DFT results

Compound	Space group	System	Method	Remark	Result	lab value
hexagonal Ir3NpB2	P6/mmm	-	DFT (r2SCAN)	-	magnetisation 0.55 T; spin polarisation at Fermi level 16 %	-
tetragonal Na8CsB21O36	I-4	Cs antisite on the Na site, 8g site at (0.17, 0.21, 0.26), under growth conditions most favorable to the defect	r²SCAN with HSE06 band edges	-	formation energy with Fermi level at valence band top (charge 0) 1.06 eV	-
NbCuZn2	P4/mmm	-	PET-OMAD-S (machine-learned potential)	-	lowest optical phonon at the zone centre (negative if imaginary) 125.9 cm⁻¹	-
tetragonal RhCs4O5	I4	-	DFT (r2SCAN)	-	Neel temperature 6.9 K; mean field temperature 9.2 K; Curie Weiss temperature -11 K; magnon bandwidth 1.7 meV; fastest magnon speed 1.1 km/s; slowest magnon speed 0.76 km/s	-
monoclinic Ni5Te2O12	C2	-	r²SCAN+U	-	largest spin moment within a sphere 1.69 μB	-
marcasite-type osmium diantimonide	-	-	OFR2	-	lattice constant a 5.943 Å; lattice constant b 6.689 Å; lattice constant c 3.223 Å	a = 5.938, b = 6.696, c = 3.204 Å (298 K, diffraction, on the paper's own axes)
tetragonal AlZrHf2	P4/mmm	Pb-on-Al substitution, on 1 of 8 sublattice sites	DFT (r2SCAN)	-	lattice constant a 4.356 Å; lattice constant c 4.359 Å; mean distance from the doped site to its 12 nearest neighbours 3.134 Å; change in volume per atom 1.189 %	-
α-aluminum oxide	R-3c	Ti-on-Al substitution complexed with a Ge-on-Al substitution	hybrid DFT (HSE06)	-	metastable transition level above valence band (+1/0) 5.81 eV; metastable transition level below conduction band (+1/0) 2.30 eV; metastable transition level above valence band (0/-1) 5.31 eV; metastable transition level below conduction band (0/-1) 2.80 eV	-
hexagonal HfRb2Ge3O9	P63/m	-	hybrid DFT (HSE06)	-	calculated least direct gap 5.71 eV; calculated band gap with spin-orbit coupling 5.53 eV; calculated least direct gap with spin-orbit coupling 5.70 eV	-
hexagonal GaCdNd	P-62m	-	r²SCAN + SOC	The undoped crystal's own electrons and holes change the coefficient by 10 μV/K or more up to 10²⁰ per cm³ at 300 K, up to 10²¹ at 600 K and up to 10²¹ at 900 K, and the second set's often at heavier doping and lower temperature too. Those values, of which some even have their sign reversed, hang on the overlap, and on giving electrons and holes the same relaxation time. r2SCAN can close a real gap. In the DFT code and without spin-orbit coupling, HSE06 gives these bands no gap	undoped Seebeck coefficient (a, 300 K) -10 μV/K; undoped Seebeck coefficient (a, 600 K) -21 μV/K; undoped Seebeck coefficient (a, 900 K) -28 μV/K; undoped Seebeck coefficient (c, 300 K) -28 μV/K; undoped Seebeck coefficient (c, 600 K) -32 μV/K; undoped Seebeck coefficient (c, 900 K) -22 μV/K	-
hexagonal BiBaNa	P-62m	holes	HSE06 + SOC	-	highest power factor over relaxation time (with a coefficient of at least 100 microvolt per K, 300 K) 2.7 ×10¹⁰ W/(m K² s)	-
Na2ZnGe2Se6	I4/mcm	at 300 K	r²SCAN+rVV10	-	median speed (heat carriers along the best direction) 2.1 km/s; median lifetime (heat carriers along the best direction) 5.0 ps	-